Calculated properties

According to HSE, the (10-10) surface of Al5Si (P-62m) (4.2 Å film) has a calculated energy gap of 0.00 eV.
At the HSE level, Ag2 Bi1 S4 Sb1 (No. 74) shows a calculated energy gap of 1.01 eV.
At the HSE level, Cu3 Na1 Te2 (No. 166) shows a calculated energy gap of 1.04 eV.
At the HSE level, LaY3Al4O12 (R32) shows a calculated energy gap of 6.51 eV.
Experimentally, ZnSnO3 (R-3) has an optical gap of 3.7 eV (at an unstated temperature, by optical absorption). According to GW (G0W0 from r²SCAN), ilmenite-type ZnSnO3 (R-3) has a calculated energy gap of 3.74 eV.
At the LDA level, Au2 Ca3 Sb2 Sr1 (No. 115) shows a calculated energy gap of 0.17 eV.
At the HSE level, Co1 Mg1 O6 Ti2 (No. 146) shows a calculated energy gap of 4.05 eV.
At the r²SCAN+rVV10 level, Cl1 Cs2 I5 Sn1 (No. 107) shows a calculated energy gap of 0.48 eV.
According to HSE, Ca2 Ir1 Ni1 O6 (No. 14) has a calculated energy gap of 1.86 eV.
According to N12-SX, Au1 F6 Fe1 (No. 148) (biaxially strained by +1.6% in the (10-10) plane, cell otherwise fixed) has a calculated energy gap of 2.34 eV.
According to r²SCAN, Ag3 Ga1 Mg4 (No. 123) has a calculated energy gap of 0.00 eV.
At the HSE level, C1 Ga1 Ta1 Ti1 (No. 164) (-3% (0001) biaxial strain) shows a calculated energy gap of 0.00 eV.
At the revTPSS level, InGa3AsSb3 (P3m1) (on the lattice of InGa3PSb3) shows a calculated energy gap of 0.00 eV.
At the r²SCAN level, Mn6B2Si (Immm) (-2.4% biaxial strain in the (100) plane) shows a calculated energy gap of 0.00 eV.
At the HSE level, Mg2In2S5 (P-3m1) shows a calculated energy gap of 2.13 eV.
According to r²SCAN, Al2 Mn1 Pd1 Pt2 Ti2 (No. 115) has a calculated energy gap of 0.00 eV.